Simulation summary

compound & space group & case & theory & remark & result & measured \\
\hline
cotunnite-type calcium hydride & - & - & SCAN+rVV10 & - & volume per atom 11.7 A^3/atom & volume = 11.98 Å³/atom (diffraction) \\
Y6PdBr10 & P-1 & - & r²SCAN+rVV10 & - & electron DOS effective mass 0.96 mₑ; conduction band effective density of states N_c at room temperature 2.4e+19 per cm³; energy offset of the second conduction band from the first 0.13 eV; hole mass 1.3 mₑ; hole DOS mass m_dh 1.6 mₑ; valence band effective density of states N_v at room temperature 5e+19 per cm³ & - \\
Si₆H₁₄O₅ & No. 5 & at p = 3 GPa & HLE16 & doubtful & directional harmonic mean hole mass ⟨1/m_h*⟩⁻¹ 4.155 mₑ & - \\
Ti₆Sn₂As & No. 189 & - & r²SCAN & - & phonon energy at 50% accumulation of the 77 K electrical resistivity 13 meV & - \\
GaAlN2 & R3m & -1% biaxial strain in the (0001) plane & SCAN & - & volume per atom 10.7 A^3/atom & - \\
CuIn₅Te₈ & No. 5 & - & r²SCAN+rVV10 & - & calculated smallest direct gap including spin–orbit coupling (SOC) 0.41 eV & CuIn5Te8 (alloy, I-42m): band gap = 0.94 eV (UV-vis absorption) \\
Ba₂ZnB₆O₁₂ & No. 2 & - & r²SCAN & - & elastic stiffness C24 -6.9 GPa; elastic stiffness C25 1.3 GPa; elastic stiffness C26 -2.2 GPa; elastic stiffness C34 -2.3 GPa; elastic stiffness C35 -4.0 GPa; elastic stiffness C36 -0.9 GPa & - \\
YSc₂Mg₂ & No. 63 & (001) slab & r²SCAN & - & γ_surf 1.04 J m-2 & - \\